Simulation summary

We ran HSE on Au₂NiZn₃ in P4/mmm and found that its bulk modulus is 129 GPa.

We ran r²SCAN on BeF₆KSc in P2₁/m and found that its computed band gap is 6.81 eV.

When Al₂Ge₄La₃ in C2/m is calculated with r²SCAN (remark: metallic, and in good metals electrons carry most of the heat), the bulk over shear modulus is 2.34, the longitudinal sound speed is 4.25 km/s, the transverse sound speed is 2.22 km/s, the mean sound speed is 2.48 km/s, the Debye temperature is 257 K and the minimum lattice thermal conductivity is 0.58 W/(m K).

We ran r²SCAN on YMg2Au4Sn in R-3m and found that its nearest neighbours (Mg–Au) is 2.77 Å, its nearest neighbours (Au–Sn) is 2.97 Å and its nearest neighbours (Y–Au) is 3.03 Å.

We ran GGA-PBEsol on TiV7 in R-3m and found that its density is 6.29 g/cm³, its energy above competing phases is 39 meV/atom and its states at Fermi level is 1.87 per eV per atom.

We ran vdW-DF2 on alpha-CdO₄S and found that its lattice constant a is 6.702 Å, its lattice constant b is 4.842 Å and its lattice constant c is 4.884 Å. As measured, it has a = 6.558, b = 4.698, c = 4.719 Å (diffraction, on the paper's own axes).

When BaGe₂YZn₂ in P3̄m1 is calculated with r²SCAN, the permittivity at 633 nm (ε1) is 2.2 and the permittivity at 633 nm (ε2) is 18.

When InPd₂Sr in P6₃/mmc (uniaxially strained by -1% along [112̄0]) is calculated with r²SCAN, the mean transverse strain is 0.365 %.

When F₅Mo in Pbcm is calculated with r2SCAN+U+rVV10 shifted to the HSE06 gap, the refractive index at 589 nm (along a) is 1.72, the refractive index at 589 nm (along b) is 1.68 and the refractive index at 589 nm (along c) is 1.67.

We ran r²SCAN on BaO₃Pd in P6₃cm (T = 600 K) and found that its frequency below which heat is carried (50%) is 202 cm-1 and its frequency below which heat is carried (90%) is 341 cm-1.

When Fe₃Pt₄Ru in I4/mmm is calculated with GGA-PBEsol (remark: not the ground state), the magnetic moment is 1.31 μB per atom.

When Mn₂Se₄Tl in P2/m is calculated with r2SCAN+rVV10, the sizes of spin moments (with spin-orbit coupling, Mn) is 3.63 μB and the net spin moment (with spin-orbit coupling) is 7.00 μB per formula unit.

When Ni₁₀P₃Sn in P3̄m1 is calculated with r²SCAN, the electrons per atom (filled shells, Ni 3d) is 8.9, the band centre from the Fermi level (filled shells, Ni 3d) is -2.31 eV, the electrons per atom (filled shells, Sn 5s) is 1.5, the band centre from the Fermi level (filled shells, Sn 5s) is -9.00 eV, the electrons per atom (filled shells, Sn 5p) is 3.1 and the band centre from the Fermi level (filled shells, Sn 5p) is -4.60 eV.

We ran r2SCAN+rVV10 on Cs3La2PuS6 in C2/m and found that its sizes of spin moments (with spin-orbit coupling, Pu) is 4.57 μB and its net spin moment (with spin-orbit coupling) is 4.85 μB per formula unit.

When F on O's site in CuGaOS in P21/c (in the growth that favours it most) is calculated with r2SCAN with HSE06 band edges, the formation energy with Fermi level in mid gap is 1.61 eV.

We ran r²SCAN on CoScZn in Pnma and found that its plasma frequency is 2.87 eV, its rms Fermi velocity is 3.02 ×10⁵ m/s, its resistivity times mean free path is 18.8 ×10⁻¹⁶ Ω m², its lowest plasma frequency is 1.89 eV, its highest plasma frequency is 3.50 eV and its resistivity times mean free path along best axis is 12.5 ×10⁻¹⁶ Ω m².